Compound & Space group & System & Functional & Remark & Result & observed \\
\hline
SiSe$_2$ & P2$_1$/c & - & r2SCAN+rVV10 & - & volume per atom 28.2 Å³ per atom & SiSe2 (Ibam): volume = 28.25 Å³/atom (diffraction) \\
CaGeO$_3$ perovskite & Pnma & germanium self-interstitial (Ge$_{i}$) & r2SCAN with HSE06 band edges & further charges may be stable & E(4+/2+) - E$_{VBM}$ 2.33 eV; E$_{CBM}$ - E(4+/2+) 1.56 eV; E(2+/0) - E$_{VBM}$ 3.69 eV & - \\
BaTcO$_4$Br & C2/m & - & r2SCAN+rVV10 shifted to the HSE06 gap & - & n$_∞$ 1.93; ion-clamped dielectric constant 3.72; real part of the complex refractive index at 589 nm 2.05; double refraction at long wavelengths 0.088; optical anisotropy Δn (589 nm) 0.099; absorption threshold for vertical transitions at α = 1 μm⁻¹ 2.31 eV & - \\
TaAs$_2$ & I4/mmm & (110) surface, 9.6 Å slab & PET-OMat-S (machine-learned potential) & - & γ$_{surf}$ 0.60 J m-2 & - \\
SrGa$_2$(P$_2$O$_7$)$_2$ & P$\bar{1}$ & - & r²SCAN & - & frequency ω of the strongest infrared-active mode 1008 cm⁻¹; infrared intensity I$_{IR}$ of the strongest IR-active phonon 2444 km/mol; ΣI_IR 15314 km/mol; highest LO frequency of the IR-active modes 1281 cm⁻¹ & - \\
Tl$_2$UV$_2$S$_6$ & C2/m & - & r²SCAN & - & N$_v$ at room temperature 4.5e+19 per cm³; VB1–VB2 splitting in the spin channel of the VBM 0.36 eV; splitting between the highest spin-up and highest spin-down valence states 0.99 eV & - \\
BaSrS$_2$ & P4/mmm & - & r2SCAN+rVV10 & - & average QTAIM charge of Ba 1.44 e; average QTAIM charge of Sr 1.55 e; average QTAIM charge of S -1.49 e & - \\
CuGaSiSe$_4$ & I$\bar{4}$ & gap: HSE06, wavelength: 1550, height: 310 & an index that was given by hand & with an index that was given by hand & minimum pitch between two waveguides at 1550 nm 1529 nm; largest principal refractive index at 1550 nm 2.60 & - \\
I4/mmm Ca4As2O(001) on I-43d Bi4Ge3O12(100) & - & - & r2SCAN+rVV10 with HSE06 band edges & - & valence band discontinuity ΔE$_v$ (positive if higher in Ca$_4$As$_2$O) 2.61 eV & - \\
NaNdS2 & R-3m & - & r²SCAN & - & one-dimensional r.m.s. amplitude of vibration of sodium atoms at 298 K 0.140 Å; one-dimensional r.m.s. amplitude of vibration of neodymium atoms at 298 K 0.090 Å; one-dimensional r.m.s. amplitude of vibration of sulfur atoms at 298 K 0.095 Å & - \\
LiMgGa$_{10}$O$_{16}$ & C222$_1$ & - & r²SCAN & - & ρλ 57.7 10⁻¹⁶ Ω m²; (ρλ)_min (best transport axis) 54.3 10⁻¹⁶ Ω m²; worst-axis ρλ product 59.9 10⁻¹⁶ Ω m²; charge-current spin polarization P$_j$ (majority spin positive) 0.00 % & - \\
Hf3Cr2Ga6 & Pmmn & (110) surface & r²SCAN & - & γ$_{surf}$ 1.67 J m-2 & - \\
Rb$_5$IO$_6$ & C2/m & - & r²SCAN & - & n-type DOS effective mass 0.47 m_0; N$_C$ (300 K) 8.1e+18 per cm³; energy of the next conduction band above the lowest one 2.99 eV; hole effective mass 9.4 m_0; density of states effective mass of holes 18 m_0; N$_v$ at room temperature 1.9e+21 per cm³ & - \\
CsNaZn$_2$P$_2$ & P$\bar{3}$m1 & - & vdW-DF3-opt2 & - & directionally averaged hole effective mass (harmonic mean) 0.186 m_0 & - \\
ZrVB$_2$ & Amm2 & - & r²SCAN & - & elastic tensor component C$_{44}$ 162 GPa; elastic tensor component C$_{55}$ 172 GPa; elastic tensor component C$_{66}$ 193 GPa & - \\
RhCu$_5$ & P4/mmm & - & GGA-PBEsol & without LO-TO splitting & highest Γ-point phonon frequency 261 cm⁻¹ & - \\